| Compound | Symmetry | Case | Functional | Atomic volume [Å³ per atom] | experiment |
|---|---|---|---|---|---|
| Al0.933Co0.067P | F-43m | random alloy | DFT-r2SCAN | 20.2 | - |
| Pd₄Zr₃ | No. 148 | - | r2SCAN+rVV10 | 17.9 | - |
| Zn₈Ti₃Zr | No. 156 | - | DFT-r2SCAN | 15.2 | - |
| IrTiGe | No. 46 | - | DFT-PBEsol | 14.8 | - |
| Al8GaSi | P1 | - | DFT-HSE06 | 16.1 | - |
| Fr2NaPbF6 | Fm-3m | - | DFT-r2SCAN | 19.6 | - |
| CoRhBaP₂ | No. 119 | - | MS-PBEl | 18.7 | - |
| GaNaI₄ | No. 82 | - | DFT-r2SCAN | 46.8 | - |
| TaTl₃S₄ | No. 217 | - | r2SCAN+rVV10 | 28.0 | volume 28.20 Å³/atom (diffraction) |
| VO₂ (vanadium dioxide) | No. 87 | - | r2SCAN+U | 12.0 | VO2 (P21/c): volume 9.79 Å³/atom (diffraction) |
| Ni₃CuBa₂P₈ | No. 115 | -2.4% uniaxial deformation along [110] | DFT-r2SCAN | 17.6 | - |
| KHCl2 | I4/mcm | - | r2SCAN+D4 | 23.0 | - |
| Al₂Co₇Fe₁₁ | No. 115 | - | DFT-r2SCAN | 11.4 | - |
| Pd₈Hf | No. 139 | +2% uniaxial deformation along [001] | DFT-r2SCAN | 15.4 | - |
| AlGaSr₂ | No. 160 | - | HSE06+D3(BJ) | 33.6 | - |
| NiPt₂Si₃ | No. 160 | - | PET-MAD-S 1.6 (machine-learned potential) | 15.4 | - |
| Zn₇Ni | No. 225 | -2.4% (111) biaxial strain | PET-OMAD-S (machine-learned potential) | 12.8 | - |
| Ba4Zr3Se10 | I4/mmm | - | SevenNet-l3i5 (machine-learned potential) | 30.6 | - |
| Cu₂PtNi | No. 12 | - | DFT-r2SCAN | 12.3 | - |
| Pb3CaTe4 | Cmmm | - | PET-MAD-S 1.6 (machine-learned potential) | 34.5 | - |
| SnSeS | No. 156 | superlattice period 2 + 2 | PET-MAD-S 1.6+D3(BJ) (machine-learned potential) | 24.4 | - |
| AgErBaSe₃ | No. 63 | - | r2SCAN+rVV10 | 26.3 | - |
| GaNbF₆ | No. 225 | - | DFT-PBEsol | 22.6 | - |
| Ga₃In₃CuGe₂ | No. 189 | - | DFT-r2SCAN | 19.9 | - |